Computed values

* trigonal BiTe2 [P-3m1]: optB86b-vdW volume 33.5 Å³/atom
* tetragonal BeCdGe2P4 [I-4], hole transport: r2SCAN with spin–orbit coupling Seebeck coefficient at 900 K (doping 1e+18 per cm³) 671 μV/K, Seebeck coefficient at 900 K (doping 1e+19 per cm³) 477 μV/K, Seebeck coefficient at 900 K (doping 1e+20 per cm³) 287 μV/K, Seebeck coefficient at 900 K (doping 1e+21 per cm³) 135 μV/K
* SrCaSn2O6 [Imm2]: TASK calculated smallest direct gap 3.723 eV
* monoclinic barium carbonate, at T = 300 K: r²SCAN frequency below which heat is carried (50%) 48 cm-1
* gallium monophosphide (GaP), Zn_Ga-Mg_Ga complex: r²SCAN lowest energy found relative to the nearest pair (charge -2, 5.45 Å apart) -0.12 eV
* trigonal Ba3CaRu2O9 [P-3m1]: PBEsol+U electronic permittivity 7.15, ionic permittivity 17.8, refractive index 2.67, birefringence 0.062, reflectance below the gap 0.207, electronic polarisability 32.9 Å³ per formula unit
* Cu2Hg0.5Mn0.5SiSe4 [Pmn21], random alloy: r²SCAN mixing energy 1.2 meV/atom, interaction parameter 0.039 eV per shared site, net spin moment 0.00 μB/atom, density 5.62 g/cm³, volume above Vegard's law 0.0 %
* rhombohedral Ba2ZrTiS6 [R-3m]: r²SCAN nearest neighbours (Ti–S) 2.39 Å, nearest neighbours (Zr–S) 2.49 Å, nearest neighbours (Ba–S) 3.47 Å
* monoclinic Cs3Tb2YTe6 [C2/m]: r2SCAN+rVV10 shifted to the HSE06 gap refractive index at long wavelengths 2.47, electronic permittivity 6.08, refractive index at 589 nm 2.75, birefringence at long wavelengths 0.108, birefringence at 589 nm 0.203, onset of direct absorption at 1 per μm 2.80 eV
* tetragonal NaCu2VS4 [P-42m], +2.4% uniaxial strain parallel to [110]: HSE (remark: doubtful) hole mass (harmonic mean over directions) 0.775 m_e
* cubic ScPdNi4 [F-43m], uniaxially strained by +3% along [110], zero transverse strain: SevenNet-0 (machine-learned potential) (remark: without LO-TO splitting) highest zone-center phonon 318 cm-1
* Ba3Mg2Bi4 [C2/m]: r2SCAN+rVV10 permittivity at 633 nm (ε1) 16, permittivity at 633 nm (ε2) 8.2
* Mg3Zr2TaZn3Sn3 [P-1], P-1 order with 44% unlike pairs: GGA-PBEsol volume 18.7 Å³/atom
* BaMoAsO6 [P312]: r2SCAN+U volume 14.5 Å³/atom
* trigonal Cu2ScAlO4 [P-3m1]: r²SCAN electron Frohlich coupling 1.02, electron polaron binding 79 meV, electron polaron mass 0.79 m_e, hole Frohlich coupling 2.56, hole polaron binding 206 meV, mean longitudinal polar phonon 77 meV
* rhombohedral K3Ag3As2 [R-3m]: r2SCAN+rVV10 and r2SCAN strongest infrared line 189 cm-1, strongest infrared line's intensity 309 km/mol, total infrared intensity 765 km/mol, highest polar longitudinal frequency 252 cm-1
* orthorhombic Ca2YAu3 [Cmmm], neutral Y_Ca, 24-atom cell, μi = μi(pure element): r2SCAN+SOC (remark: doubtful: it includes the strain energy of another functional's geometry) formation energy -0.34 eV
* ScAuGa2 [Cmcm]: r²SCAN field gradient Vzz (Sc) 0.77 ×10²¹ V/m², field gradient's asymmetry (Sc) 0.25, quadrupole coupling size (Sc) 4.12 MHz, highest NQR line (Sc) 0.877 MHz, field gradient Vzz (Ga) 2.12 ×10²¹ V/m², field gradient's asymmetry (Ga) 0.40
* triclinic C19H13NO [P-1]: r2SCAN+rVV10 shifted to the HSE06 gap refractive index at 589 nm (at 47° from c) 1.69, refractive index at 589 nm (at 37° from b) 2.15, refractive index at 589 nm (at 47° from a) 2.20
* wadeite-type K2HfSi3O9: r²SCAN field gradient Vzz (K) 2.82 ×10²¹ V/m², field gradient's asymmetry (K) 0.00, quadrupole coupling size (K) 4.12 MHz, highest NQR line (K) 2.06 MHz, field gradient Vzz (Hf) -3.33 ×10²¹ V/m², field gradient's asymmetry (Hf) 0.00
* monoclinic silver zinc phosphate (AgZnPO4) [P2_1/c], Al_Zn, growth conditions giving the lowest defect formation energy: r2SCAN with HSE06 band edges (remark: further charges may be stable) formation energy with Fermi level in mid gap 0.80 eV
* LiGaGe [P63mc]: r²SCAN nearest neighbours (Ga–Ge) 2.53 Å, nearest neighbours (Li–Ge) 2.71 Å
* ScCu4Cd [F-43m], +1.2% biaxial strain in the (110) plane: GGA-PBEsol lowest optical phonon at the zone centre (negative if imaginary) 108.3 cm⁻¹
* tetragonal CsBaPaO4 [I4mm]: r²SCAN formation energy -3.20 eV/atom
* Zr7TiNb8O24N8 [P1]: HSE06, of the electrons alone, at long wavelengths refractive index 2.561, birefringence 0.105
* (10-11)-oriented A-type yttrium sesquioxide surface, top layer half a plane of O, then Y, from the bulk band edges: HSE surface electron affinity 1.10 eV [measured: Y2O3 (Ia-3): surface electron affinity 1.84 eV]
* NpHO [R-3m]: r²SCAN mean Bader basin volume (Np) 19.6 Å³, mean Bader basin volume (O) 13.4 Å³, mean Bader basin volume (H) 9.0 Å³
* Fd-3m HfMo2(100)/Cmc2_1 Bi2SiO5(100): r2SCAN+rVV10 (remark: this method failed a lab check: work of separation) work of separation 4.25 J/m²
* LiCa2LaSe4 [P2/m]: r2SCAN+rVV10 shifted to the HSE06 gap refractive index at 589 nm (at 44° from a) 2.49, refractive index at 589 nm (along b) 2.51, refractive index at 589 nm (at 25° from c) 2.56
* Cs2MgGeBr6 [Fm-3m]: r2SCAN+rVV10 formation energy -1.54 eV/atom
* orthorhombic HfIrZn [Cmcm]: r²SCAN reflectance (450 nm) 42 %, reflectance (550 nm) 41 %, reflectance (633 nm) 45 %, reflectance (650 nm) 47 %
* rhombohedral silver bismuth ditelluride (AgBiTe2) [R3m]: HSE (remark: doubtful: it relaxed to a cell whose proportions differ from the given one's by over 8%) volume 37.9 Å³/atom [measured: AgBiTe2 (P-3m1): volume 29.89 Å³/atom (diffraction)]